Calculated properties

compound; space group; functional; calculated bandgap energy [eV]; measured
GdRhSi; Pnma; HISS; 0.00; -
La2MgTe4; R-3m, rhombohedral; HSE06+D3(BJ); 1.89; -
SbPO4; Cmcm; HSE06; 5.00; -
O20P6V3; C2221, orthorhombic; HSE06; 1.98; -
As2Ba3P; P-62m, hexagonal; HSE06; 0.99; -
Na2Cd2O3; P21/c; HSE06; 1.51; -
α-NiS; P63/mmc, hexagonal; HSE06; 2.17; band gap 0.15 eV (hexagonal NiAs-type, low-temperature phase, single crystal, optical reflectivity)
CsLiSO4; Pnma; r2SCANh; 7.00; -